DFT results

Compound; Symmetry; System; lab value; Theory; Remark; ρ(300 K) [micro-ohm cm]
B11 ZrAg; -; under an applied pressure of 9 GPa; -; DFT (PBEsol); -; 12.4
NbC; P-6m2; in the unit cell of NbN; unstrained NbC (cubic (A1), Fm-3m): resistivity 35 μΩ cm; DFT (PBEsol); -; 37.2
La2LuTh; P-3m1; -; -; DFT (PBEsol); -; 61.1
Zr3MoAl2N2; P3m1; in the unit cell of Ti3MoAl2N2; -; DFT (PBEsol); -; 26.8
beta-LiAg; Pm-3m; -; -; r2SCAN meta-GGA; -; 7.7
Hf2Ge; I4/mcm; +1.5% equibiaxial strain in (001); unstrained Hf2Ge (I4/mcm): resistivity 40 μΩ cm (polycrystal, 293 K, four-probe); DFT (PBEsol); doubtful; 27.4
4H hexagonal Ag; -; -; Ag (Fm-3m): resistivity 1.62 μΩ cm (300 K, conductivity); DFT (PBEsol); -; 1.9
L12 ZrIr3; Pm-3m; +3% equibiaxial strain in (001), other strain components zero; -; DFT (PBEsol); -; 13.2
LuMgNiAl3; Cmcm; -; -; r2SCAN meta-GGA; -; 13.9
HfAg; P4/nmm; -; -; DFT (PBEsol); -; 14.5
Ti3ZnB4; P-6m2; -; -; DFT (PBEsol); -; 26.0
TiMoN; P3m1; -; -; r2SCAN meta-GGA; -; 19.6
TiWRuC; P63mc; -; -; DFT (PBEsol); -; 36.8
fluorite-type AuGa2; -; -; resistivity 12.9 μΩ cm (293 K, quoted from Jan and Pearson); DFT (PBEsol); -; 9.7
V; Im-3m; +0.5% equibiaxial strain in (001); unstrained V (Im-3m): resistivity 19.9 μΩ cm (293 K); r2SCAN meta-GGA; doubtful; 30.4
D022 TiAl3; I4/mmm; -0.75% biaxial strain in the (001) plane; TiAl3 (I4/mmm): resistivity 20 μΩ cm (film, approximate value); DFT (PBEsol); -; 9.2